Computed values

[r2SCAN+D4] monoclinic SbPH3Cl3 (P2_1/m): mass per unit volume = 2.55 g/cm3, ΔE vs. competing phases = 12 meV atom⁻¹
[PET-OMAD-S (machine-learned potential)] orthorhombic Si2N2O (Cmc2_1): average volume per atom = 12 Å³ per atom; vs experiment: volume = 11.70 Å³/atom (diffraction)
[r2SCAN] hexagonal K3YIr2O9 (P-6m2): mass per unit volume = 5.54 g/cm3, ΔE vs. competing phases = 59 meV atom⁻¹, crystal binding energy relative to isolated atoms = 4.73 eV per atom
[r2SCAN] CdCl2-type NiCl2 (R-3m): computed minimum direct energy gap = 2.53 eV; vs experiment: band gap = 4.7 eV (single crystal, 100 K, photoconductivity)
[r2SCAN+rVV10] tetragonal Rb2AgFeCl6 (I4/m): formation energy from the elements = -1.6 eV per atom
[r2SCAN with spin-orbit coupling] monoclinic Zr3Te4 (Pm): average band spin splitting at the Fermi energy calculated with r2SCAN = 41 meV
[r2SCAN] tetragonal BaCu2SiO4 (I4/mcm): formation energy from the elements = -2.1 eV per atom
[HSE06] cubic Li2HgSn (F-43m): computed VBM–CBM gap = 0.0 eV
[DD-r2SCANH with spin-orbit coupling] KGaO2 (Pna21): computed VBM–CBM gap = 6.8 eV
[r2SCAN] cubic AgIr2S4 (Fd-3m): lowest Drude plasma frequency in any crystal direction = 2.09 eV, largest principal plasma frequency = 2.09 eV, root-mean-square Fermi speed ⟨v_F²⟩^(1/2) = 2.03 10⁵ m/s, ρλ = 24.2 10⁻¹⁶ Ω m², resistivity × electron MFP, best axis = 24.2 10⁻¹⁶ Ω m², ρ_0λ along the worst transport axis = 24.2 10⁻¹⁶ Ω m²
[GFN1-xTB (tight binding)] beta-Sn, (001) biaxial strain, ε_∥ = -2.4%, ε_⊥ = 0 (remark: without LO-TO splitting): highest phonon wavenumber at q = 0 (without LO–TO splitting) = 235 cm-1; vs experiment: unstrained Sn (beta-Sn, body-centred tetragonal, I41/amd): highest zone-centre phonon = 125.1 cm⁻¹ (300 K, Raman scattering)
[r2SCAN] orthorhombic SrPdIn2 (Cmcm): bulk modulus = 52 GPa
[r2SCAN+rVV10] Rb3GeOS2 (C2/m): mass per unit volume = 3.52 g/cm3, ΔE vs. competing phases = 68 meV atom⁻¹, crystal binding energy relative to isolated atoms = 3.57 eV per atom
[PBEsol+D3] monoclinic MgPb3I8 (P2/m), freestanding sheet, 2 ML: cleavage energy E_cl = 0.3 J/m2
[PBE] trigonal Cr2SeTe (P-3m1): average volume per atom = 21 Å³ per atom
[anisotropic Eliashberg theory in PBEsol] B2 LaMg (Pm-3m): anisotropic Eliashberg T_c = 0.8 K
[r2SCAN] SrPdAs (P63/mmc): bulk modulus = 71 GPa
[PBE0@PBE] hexagonal MoSeTe (P6_3mc): computed VBM–CBM gap = 1.6 eV
[PBE+D3(BJ)] PtS2 (P-3m1), sheet, 1 layer: cleavage energy E_cl = 0.6 J/m2
[PBEsol] AlB2-type NbB2 (P6/mmm): bulk modulus = 303 GPa
[r2SCAN] hexagonal Ta3ReS6 (P6_322): formation energy from the elements = -1.1 eV per atom
[r2SCAN] tetragonal ZnAl2Te4 (I-42m): magnetic moment = 0.0 μB per atom
[PBEsol] rhombohedral CdCN2 (R-3m), at p = 5 GPa: lowest zone-centre optic mode frequency (negative when imaginary) = 219.7 cm-1, directionally averaged lattice thermal conductivity κ_L at 300 K = 9.005 W m⁻¹ K⁻¹, κ_L perpendicular to c at 300 K = 8.380 W m⁻¹ K⁻¹, isotopically pure lattice thermal conductivity κ_pure at 300 K, averaged over x, y and z = 9.099 W m⁻¹ K⁻¹
[PBEsol] GaAlP2 (P3m1): Θ_D (elastic) = 465.9 K